monoclinic yttrium aluminum chromium nitride (Y6Al2CrN3) (No. 12) | GGA-PBEsol (remark: not the ground state) | bulk modulus 82 GPa
monoclinic zinc oxysulphate (No. 11), oxygen self-interstitial | r²SCAN with HSE06 band edges | zero phonon line (electron capture at charge -1) 2.49 eV | relaxation energy (electron capture at charge -1) 1.73 eV | mean phonon energy (electron capture at charge -1) 79 meV | lower bound on the Huang Rhys factor (electron capture at charge -1) 21.9 | classical barrier to nonradiative capture (electron capture at charge -1) 0.08 eV
ScRu2RhC (P4/mmm) | r²SCAN | electrons per atom (filled shells, Sc 3d) 1.7 | band centre from the Fermi level (filled shells, Sc 3d) -2.40 eV | electrons per atom (filled shells, Ru 4d) 7.1 | band centre from the Fermi level (filled shells, Ru 4d) -2.55 eV | electrons per atom (filled shells, Rh 4d) 8.0 | band centre from the Fermi level (filled shells, Rh 4d) -3.22 eV
tetragonal dipotassium hexaiodoplatinate (No. 128) | r²SCAN + SOC | r2SCAN gap with the coupling 0.72 eV; vs experiment: optical gap = 1.36 eV (powder)